Q: What does r2SCAN+rVV10 give for Zr₃Te₂S₄ [P3m1]?
A: The volume is 25.5 Å3/atom.

Q: What does r2SCAN meta-GGA give for Ti in dilute solid solution in chromium aluminium carbide MAX phase (remark: it replaces Cr)?
A: The dissolution enthalpy under solute-saturated conditions is 0.98 eV and the solute-induced volume change is 3.6 Å³ per solute atom.

Q: What does r2SCAN+U+rVV10 give for Fe2SbI8 [Cm]?
A: The I 5p-band center vs. VBM (occupied states) is -1.83 eV.

Q: What does r2SCAN with HSE06 band edges give for substitutional tin on the antimony site in ZrRhSb [F-43m]?
A: The acceptor ionization energy (0/-1) is 0.03 eV and the transition level ε(0/-1) measured down from the CBM is 1.51 eV.

Q: What does DFT (PBEsol) give for the (11-20) surface of TiMo₃Ga₂C₂ [P3m1] (d_slab = 6.1 Å)?
A: The DOS within ~0.2 eV of EF is 0.788 states/eV per atom.

Task: estimate the r2SCAN + SOC result for Na8HfSb4 [Fd-3m].
Answer: SOC-induced split-off energy of the valence band 0.28 eV, spin splitting of the valence band 0.00 meV, linear-in-k valence-band spin-splitting parameter 0.00 eV Å, spin-splitting energy ΔE (CB) 0.00 meV and spin-splitting strength α in the conduction band 0.00 eV Å

Q: What does HSE06 + SOC give for n-type carriers in Hg₃AsS₄Cl [P6₃mc]?
A: The S at carrier concentration 1e+18 cm⁻³ and T = 900 K is -558 μV K⁻¹, the S at carrier concentration 1e+19 cm⁻³ and T = 900 K is -360 μV K⁻¹ and the S at carrier concentration 1e+20 cm⁻³ and T = 900 K is -171 μV K⁻¹.

Task: estimate the r2SCAN meta-GGA result for a random alloy of Ca0.246Mg0.754O [Fm-3m].
Answer: mixing enthalpy ΔH_mix 88.8 meV atom⁻¹, mixing enthalpy interaction parameter 0.957 eV per shared site, density ρ 3.51 g/cm3 and (V − V_Vegard)/V_Vegard 1.7 %

Task: estimate the DFT (PBEsol) result for Ta₄W₅ [P-3m1].
Answer: lowest optical phonon frequency at Γ (imaginary shown as negative) 105.4 cm^-1

Task: estimate the HISS result for an atomically thin sheet of PbZnSeTe (180°-twisted bilayer, Se-on-Zn stacking) (remark: doubtful).
Answer: valence band maximum below the vacuum level 6.03 eV

Q: What does r2SCAN meta-GGA give for CaGe(PO₄)₂ [C2/m]?
A: The volume is 11.5 Å3/atom.
In the lab, CaGe(PO4)2 (C2/c) shows a volume of 11.48 Å³/atom (293 K, diffraction).

Task: estimate the HSE06 hybrid DFT result for Ga₄NAs₂Sb [I-42m] (pressurized to 1 GPa).
Answer: change in cell volume -1.144 %

Task: estimate the r2SCAN meta-GGA result for MgPd₄Bi [C2/m].
Answer: Bi quadrupolar coupling constant CQ (absolute value) 57.5 MHz and frequency of the uppermost Bi NQR line 9.35 MHz

Task: estimate the r2SCAN+U result for CaNiMoO(PO4)2 [Pnma].
Answer: ⟨V_Bader⟩(Ca) 12.8 Å³, ⟨V_Bader⟩(Ni) 9.1 Å³, ⟨V_Bader⟩(Mo) 11.2 Å³, ⟨V_Bader⟩(P) 2.8 Å³ and ⟨V_Bader⟩(O) 15.0 Å³

Q: What does r2SCAN meta-GGA give for neutral antisite tin on the gold sublattice in AuCuNi₃Sn₂ [P1] (35-atom simulation cell)?
A: The average nearest-neighbor outward relaxation at the defect site is 0.035 Å and the greatest distance moved by any host atom is 0.238 Å.

Task: estimate the r2SCAN+rVV10 result for a-Si₀.₆₂₃B₀.₃₇₇:H (23 at.% H, mass density 2.258 g cm⁻³) (remark: a learned potential made the glass; this method failed its lab check; its conductivities tend to be low).
Answer: thermal conductivity (Allen-Feldman, 300 K) 0.601 W/mK and coefficient of thermal diffusivity at 300 K 0.306 mm²/s

Q: What does r2SCAN+rVV10 give for Tl₂Hg₃S₄ [C2/c]?
A: The density ρ is 8.24 g/cm3, the energy above the convex hull of competing phases is -11 meV atom⁻¹ and the E_coh is 2.43 eV per atom.

Q: What does r2SCAN meta-GGA give for AuInSn [F-43m]?
A: The reflectivity at 450 nm is 64 %, the reflectivity at 550 nm is 78 %, the reflectivity at 633 nm is 74 % and the reflectivity at 650 nm is 73 %.

Q: What does HSE06 + SOC give for hole-type charge carriers in Ce(AsO₄)F [Pnma]?
A: The S at carrier concentration 1e+18 cm⁻³ and T = 900 K is 788 μV K⁻¹, the S at carrier concentration 1e+19 cm⁻³ and T = 900 K is 589 μV K⁻¹, the S at carrier concentration 1e+20 cm⁻³ and T = 900 K is 392 μV K⁻¹ and the S at carrier concentration 1e+21 cm⁻³ and T = 900 K is 203 μV K⁻¹.

Q: What does r2SCAN meta-GGA give for Ba₁₂Zn₆In [Im-3]?
A: The E_coh is 2.03 eV per atom and the density ρ is 4.41 g/cm3.

Q: What does r2SCAN+U give for CuGaRhO₄ [P4₁22]?
A: The spin splitting between the valence band edges is 0.19 eV and the CBM offset between the two spin channels is 1.69 eV.

Q: What does r2SCAN meta-GGA give for HfVB4 [Immm]?
A: The resistivity–mean free path product along the worst axis is 13.8 ×10⁻¹⁶ Ω m² and the current spin polarization is 0.0 %.

Q: What does r2SCAN meta-GGA give for titanium silicon carbide in contact with indium arsenide (001)?
A: The interfacial energy γ is -0.768 J/m^2.

Q: What does r2SCAN meta-GGA give for Y4Ge2N [I4/mmm]?
A: The N quadrupolar coupling constant CQ (absolute value) is 1.94 MHz and the frequency of the uppermost N NQR line is 1.46 MHz.